[r2SCAN+rVV10 with HSE06 band edges] RbBSe3 (P2_1/c), antimony-on-selenium substitution (Sb(Se)), site 4e at 0.44 0.68 0.68: transition level above valence band (0/-1) = 0.92 eV, transition level below conduction band (0/-1) = 1.58 eV
[HSE06 hybrid DFT] ordered Sc2Se1.5S0.5Te (C2): formation energy = -1.80 eV per atom
[r2SCAN meta-GGA] GaHf4C2 (Cmcm), isolated Cu impurity: heat of solution of Cu = 0.05 eV, heat of solution of Cu at saturation = 0.16 eV, change of volume by one atom of Cu = -2.1 Å³, excess of the heat at saturation over that from the element = 0.12 eV
[r2SCAN+SOC] Fe3IrPt2 (P4/mmm): magnetic anisotropy constant = -13.2 MJ/m³, magnetic anisotropy energy = -2.3 meV per magnetic atom
[r2SCAN+rVV10] Al2AuCuTe4 (I-4): rms displacement at 298 K (Cu, c) = 0.137 Å, rms displacement at 298 K (Cu, perpendicular to c) = 0.137 Å, rms displacement at 298 K (Au, c) = 0.163 Å, rms displacement at 298 K (Au, perpendicular to c) = 0.172 Å, rms displacement at 298 K (Al, c) = 0.109 Å, rms displacement at 298 K (Al, perpendicular to c) = 0.112 Å
[r2SCAN with HSE06 band edges] Ge(TeO3)2 (P21/c), F on O's site, site 4e at 0.27 0.71 0.59, in the growth that favours it most: formation energy with Fermi level at valence band top (charge +1) = -1.98 eV, formation energy with Fermi level at valence band top (charge 0) = 1.21 eV, formation energy with Fermi level at valence band top (charge -1) = 5.29 eV
[r2SCAN meta-GGA] ZnPd2Sc2 (Immm): permittivity at 633 nm (ε1) = -4.0, permittivity at 633 nm (ε2) = 12
[r2SCAN+rVV10] Cs2TeI4Br2 (I4/mmm): field gradient Vzz (Cs) = -0.67 ×10²¹ V/m², field gradient's asymmetry (Cs) = 0.00, quadrupole coupling size (Cs) = 0.056 MHz, highest NQR line (Cs) = 0.012 MHz, field gradient Vzz (Te) = 12.3 ×10²¹ V/m², field gradient's asymmetry (Te) = 0.00
[r2SCAN meta-GGA] Cr2Ag2GeS6 (C2/m), at 300 K: cubic forces at classical thermal displacements percent of harmonic = 17, four phonon percent of heat carrying phonons scattering = 18, tunnelling percent of conductivity = 3
[r2SCAN+D3(BJ)] KAcSeTe (R3m): mean electron effective mass = 0.54 electron masses
[r2SCAN meta-GGA] CrHfGe (I4/mmm): sizes of spin moments (with spin-orbit coupling, Cr) = 3.00 μB
[r2SCAN+rVV10] SrSbS2F (P-1): formation energy = -2.00 eV per atom
[r2SCAN+rVV10] C6H18N2O6S2Zn (C2/c): formation energy = -0.57 eV per atom
[r2SCAN+rVV10] C6H6CoN8O4 (C2/c): energy above hull = 276 meV/atom, cohesive energy = 4.85 eV/atom, density = 2.17 g/cm³
[DFT-LDA] La2CoGa (R3m): mean Fermi velocity = 2.316 10⁵ m/s
[rVV10] PtHf2S6 (P-3m1), iodine-on-sulfur substitution (I(S)) (site 3 of 3), 1 in 24 (remark: doubtful): net spin moment of the cell = 0.167 μB, largest spin moment on one atom = 0.023 μB
[r2SCAN meta-GGA] vanadium oxytrifluoride (P4_1): electron mass (along c) = 46 m_e
[G0W0+BSE] C8H18N2O4 (C2/m): binding energy of the lowest direct exciton = 3.557 eV, energy of the lowest bright exciton = 7.117 eV, refractive index at 589 nm with excitons = 1.604
[MACE-MPA-0+D3(BJ) (machine-learned potential)] AuK5As2 (R-3m): lowest optical phonon at the zone centre (negative if imaginary) = 47.32 cm⁻¹
[HSE06 hybrid DFT] copper aluminum oxide (P4_12_12): volume = 11.9 Å³ per atom [experiment: CuAlO2 (R-3m): volume 10.04 Å³/atom (diffraction)]
[mBEEF] Sc2Cr2CSi2 (C2/m) (remark: doubtful: it includes the strain energy of another functional's geometry): formation energy = -0.47 eV per atom
[r2SCAN meta-GGA] Al2PtHf6 (P-62m), +0.8% uniaxial strain along [1-100]: lattice constant a = 7.944 Å, lattice constant c = 3.329 Å, density = 12.12 g/cm³, mean distance to the nearest neighbour = 2.825 Å, shortest distance from Al to its first shell of neighbours = 2.927 Å, longest distance from Al to its first shell of neighbours = 2.948 Å [experiment: unstrained Al2PtHf6 (P-62m): a = 7.905, c = 3.344 Å (polycrystal, X-ray powder diffraction)]
[r2SCAN meta-GGA] NpPtPH (P3m1): mean interband ε2 from 800 to 2500 nm = 16
[r2SCAN meta-GGA] Pd2CoSc3 (P4/mmm) (remark: metallic, and in good metals electrons carry most of the heat): bulk over shear modulus = 2.30, longitudinal sound speed = 5.23 km/s, transverse sound speed = 2.74 km/s, mean sound speed = 3.07 km/s, Debye temperature = 354 K, minimum lattice thermal conductivity = 0.90 W/(m K)